Computed values

[vdW-DF3-opt2] LiGaS2 (P-4m2): density = 2.97 g cm⁻³; vs lab value: LiGaS2 (Pna21): density = 2.94 g/cm³ (calculated X-ray density)
[PBE] Li2MnSiO4 (Pc): density = 3.06 g cm⁻³, energy relative to competing phases = 6 meV per atom, cohesion energy = 5.27 eV per atom
[r²SCAN+U] FeO (iron oxide) (C2/m): E_f = -1.39 eV per atom; vs lab value: FeO (NaCl type, Fm-3m): formation enthalpy = -266 kJ/mol, or -1.38 eV/atom
[an optimally tuned hybrid with spin-orbit coupling] LiBaAs (lithium barium arsenide) (P6₃/mmc): calculated band-gap energy = 1.68 eV
[HSE06] Rb₂Pt₃Se₄ (rubidium platinum selenide) (Fmmm): calculated band-gap energy = 1.95 eV
[r²SCAN+rVV10] SnBrF (Pnma): calculated band-gap energy = 2.85 eV
[r²SCAN] CsMnF₄ (cesium manganese fluoride) (P4/n): E_f = -3.02 eV per atom
[the Wannier-Mott model (on r²SCAN's masses and permittivity)] In3AsSe3 (Pmm2): exciton Bohr radius (Wannier-Mott model) = 43.5 Å, exciton binding energy E_b (Wannier–Mott model) = 0.021 eV
[r²SCAN+rVV10] Tl2CdSe4 (I-4): magnetic moment = 0.00 Bohr magnetons per atom
[PW91] PtCu₃ intermetallic (Pm-3m), P = 3 GPa (remark: doubtful): density of states within about 0.2 eV of the Fermi energy = 0.425 states/eV per atom, Fermi velocity averaged over the Fermi surface = 5.559 10⁵ m/s
[r²SCAN] La₂NiCoO₆ (lanthanum nickel cobalt oxide) (R-3): volume = 11.3 Å³/atom
[r²SCAN+rVV10] CsNaSn2Se5 (Cc): E_f = -0.80 eV per atom
[r²SCAN+rVV10] Cu₂(OH)Cl₃ (P-1): magnetic moment = 0.00 Bohr magnetons per atom
[an optimally tuned hybrid (PBE-based)] MgAl₂Se₄ (magnesium aluminum selenide) (R-3m): tuned short-range exact-exchange admixture = 38.9 %, spread Ω of the Wannier function used in the optimal tuning = 2.22 Å²
[VASP (PBEsol with hybrid band edges)] GaAs:Zn ([Zn] = 10^19.55 cm⁻³, growth temperature 875 °C, anion share 0.45): log10 of the p-type carrier density in 1/cm³ = 19.55, acceptor ionization energy = 0.0223 eV, decimal logarithm of the compensation charge density in cm⁻³ = 16.82, chemical potential excess over saturation = -0.195 eV
[LDA] tetragonal CsHF₂ (remark: doubtful: it includes the strain energy of another functional's geometry): E_f = -2.48 eV per atom; vs lab value: formation enthalpy = -923.9 kJ/mol (298.15 K, evaluated thermochemical table)